| Compound | Symmetry | Case | Theory | Remark | Result | measured |
|---|---|---|---|---|---|---|
| C6H10N4O4 | P-1 | - | r2SCAN+rVV10 | - | elastic constant (C11) 17.9 GPa; elastic constant (C12) 12.1 GPa; elastic constant (C13) 11.4 GPa; elastic constant (C22) 53.5 GPa; elastic constant (C23) 9.9 GPa; elastic constant (C33) 42.2 GPa | - |
| InSiTe3 | R-3 | temperature: 300 | r2SCAN+rVV10 | - | lattice thermal conductivity in its best direction at 300 K by the Boltzmann equation in r2SCAN 2.39 W/(m K); mean lattice thermal conductivity with one isotope of each element at 300 K by the Boltzmann equation in r2SCAN 1.89 W/(m K); share of the heat-carrying phonons' scattering that is by four-phonon collisions at 300 K by the Boltzmann equation in r2SCAN 6.1 %; free path beyond which half of the heat is carried at 300 K by the Boltzmann equation in r2SCAN 39.9 nm; lattice thermal conductivity along a at 300 K by the Boltzmann equation in r2SCAN 2.39 W/(m K); lattice thermal conductivity along b at 300 K by the Boltzmann equation in r2SCAN 2.39 W/(m K) | InSiTe3 (P-3): thermal conductivity 0.75 W/(m K) (polycrystal, 95% dense, 295 K, laser flash) |
| CsRh(SeO4)2 | P-3 | - | r²SCAN | - | mean Bader charge (Cs) 0.92 e; mean Bader charge (Rh) 1.55 e; mean Bader charge (Se) 2.91 e; mean Bader charge (O) -1.04 e | - |
| TiNiPt2 | I4/mmm | - | r²SCAN | - | field gradient Vzz (Ti) -2.24 ×10²¹ V/m²; field gradient's asymmetry (Ti) 0.00; quadrupole coupling size (Ti) 13.4 MHz; highest NQR line (Ti) 2.87 MHz; field gradient Vzz (Ni) -4.77 ×10²¹ V/m²; field gradient's asymmetry (Ni) 0.00 | - |
| Cu2In2S6Si | Cc | - | r2SCAN + SOC | The undoped crystal's own electrons and holes change the coefficient by 10 μV/K or more up to 10¹⁸ per cm³ at 600 K and up to 10¹⁹ at 900 K, and the second set's often at heavier doping and lower temperature too. Those values, of which some even have their sign reversed, hang on the gap, and on giving electrons and holes the same relaxation time. r2SCAN usually makes a gap too narrow. HSE06 gives these bands a gap of 1.69 eV | undoped conductivity over relaxation time (best conducting, 600 K) 0.0042 ×10¹⁸ per Ω m s; undoped conductivity over relaxation time (best conducting, 900 K) 0.098 ×10¹⁸ per Ω m s; undoped conductivity over relaxation time (second, 600 K) 0.0036 ×10¹⁸ per Ω m s; undoped conductivity over relaxation time (second, 900 K) 0.083 ×10¹⁸ per Ω m s; undoped conductivity over relaxation time (third, 600 K) 0.0035 ×10¹⁸ per Ω m s; undoped conductivity over relaxation time (third, 900 K) 0.083 ×10¹⁸ per Ω m s | - |
| Al4P6S18 | C2 | missing S atom, 4c site (0.08, 0.02, 0.76), most favorable growth conditions for this defect | r2SCAN+rVV10 with HSE06 band edges | further charges may be stable | formation energy with Fermi level at valence band top (charge +2) 0.09 eV; formation energy with Fermi level at valence band top (charge +1) 0.08 eV; formation energy with Fermi level at valence band top (charge 0) 0.56 eV | - |
| ZrNbO4F | P2221 | - | a calculation of effective masses (r2SCAN on HSE06's structure, without spin-orbit coupling) | - | density-of-states mass of the electrons 3.56 mₑ; density-of-states mass of the holes 2.77 mₑ; mean hole mass 2.04 mₑ; electrons' least distance to the next band, among the states near their edge 0.08 eV; electron mass in the lightest direction 0.90 mₑ; electron mass in the heaviest direction 33.98 mₑ | - |
| Cu2SnZr(10-12) | P63/mmc | - | GGA-PBEsol | - | work function 4.12 eV | - |
| LaSi/Ge(110) stack | - | - | r2SCAN with HSE06 band edges | - | electron barrier 0.594 eV; hole barrier 0.0588 eV | - |
| Cu2S(210) | Pn-3m | - | r2SCAN+rVV10 | - | surface energy 0.31 J/m2 | - |
| AgSrZn(101) | Imm2 | terminated by half a layer of Ag, with Sr beneath | r²SCAN | - | work function 3.21 eV | - |
| Ni9Sn2Ta | P4/mmm | tin-119 Mössbauer spectra | r²SCAN | - | isomer shift against CaSnO3 or SnO2 (Sn) 1.37 mm/s; quadrupole splitting (Sn) -0.11 mm/s; field gradient Vzz (Sn) 1.27 ×10²¹ V/m²; field gradient's asymmetry (Sn) 0.00 | - |
| O3SrZr(001) | Cmcm | O-terminated, with Zr2O2 beneath, from the bulk band edges | HSE | - | surface ionization energy 6.43 eV | - |
| GaI2 | C2/m | - | r2SCAN+rVV10 | - | electron density of states mass 0.62 m_e; effective density of conduction states at 300 K 1.2e+19 per cm³; distance to the next conduction band 1.25 eV; hole mass 0.96 m_e; hole density of states mass 2.9 m_e; effective density of valence states at 300 K 1.2e+20 per cm³ | - |
| ilmenite-type O3SiZn | R-3 | - | GGA-PBEsol | - | formation energy -2.28 eV/atom | O3SiZn (phase not stated): formation enthalpy -1260 kJ/mol (298 K) |
| Au2Na4PSb | Amm2 | - | r²SCAN | - | theoretical least direct gap 0.56 eV; theoretical band gap with spin-orbit coupling 0.40 eV | - |
| SnS2(0001) [P-3m1] deposited on ScPtSb(110) [F-43m] | - | - | r2SCAN+rVV10 | - | work of separation 0.903 J/m²; shortest distance across 2.41 Å; interface dipole 1.29 eV | - |
| ClGdO3Se | Pnma | - | r²SCAN | - | nearest neighbours (Se–O) 1.67 Å; nearest neighbours (Gd–O) 2.24 Å; nearest neighbours (Gd–Cl) 2.76 Å | - |
| monolayer MoS2 on Bi(0001) | - | - | r2SCAN+rVV10 | - | unrelaxed work of separation 0.300 J/m²; spacing 3.193 Å; work function of the contact 4.245 eV; change of vacuum level on adding the sheet 0.197 eV | - |
| C24H32FeN8O4 | P-1 | - | r2SCAN+rVV10 | - | hole mass (at 7° from c) 44 m_e | - |
| CuPd4Zn8 | Pmm2 | - | r²SCAN | - | states at the Fermi level 0.25 per eV per atom | - |
| CdMg2Te4Zn | Pmm2 | [010], [100] shear strain component = +1.12% | evGW0@r2SCAN | - | theoretical band gap 2.82 eV | - |
| BaGa2Mg3 | C2/m | - | r²SCAN | - | interband ε2 (3 eV) 14; interband ε2 (5 eV) 3.1 | - |
| CsTlSnS3 | P-1 | - | r2SCAN+rVV10 | - | electron mass (at 10° from a) 1.0 m_e; electron mass (at 18° from [01−1]) 1.1 m_e; electron mass (at 8° from [1−1−1]) 2.5 m_e | - |
| Au2Mg7Pt2 | Imm2 | - | r²SCAN | - | volume 18.2 Å³/atom | - |
| ordered Mg0.8Zn0.2O | C2/m | H in an interstitial position, at the defect's most favorable μ limit | r2SCAN with HSE06 band edges | - | formation energy with Fermi level at valence band top (charge 0) 4.20 eV; formation energy with Fermi level at valence band top (charge -1) 8.00 eV | - |
| Mn2GeS4 | Pnma | - | HSE | - | electronic permittivity 6.00; refractive index 2.45; birefringence 0.159; reflectance below the gap 0.177; electronic polarisability 21.1 Å³ per formula unit | - |
| Sm2MoO6 | C2/c | - | r²SCAN | - | elastic constant (C44) 53.4 GPa; elastic constant (C55) 65.0 GPa; elastic constant (C66) 39.2 GPa; elastic constant (C15) 15.1 GPa; elastic constant (C25) 5.7 GPa; elastic constant (C35) 10.6 GPa | - |
| BaZnOSe | P3m1 | on the lattice of BaZnOTe | LDA | - | lowest optical phonon at the zone centre (negative if imaginary) 66.69 cm⁻¹ | - |
| As4Ga4HgSe | R3m | - | HSE06 + SOC | - | undoped Seebeck coefficient (a, 600 K) -548 μV/K; undoped Seebeck coefficient (a, 900 K) -380 μV/K; undoped Seebeck coefficient (c, 600 K) -758 μV/K; undoped Seebeck coefficient (c, 900 K) -524 μV/K | - |
| LiO6Sc2Ta | R3 | +1.5% isotropic strain within the (0001) plane | optPBE-vdW | - | energy relative to the unstrained cell 4.618 meV/atom; mean in-plane stress, positive in tension 4.394 GPa | - |
| NbNi6Sb | Pmm2 | - | r²SCAN | - | theoretical band gap with spin-orbit coupling 0.00 eV | - |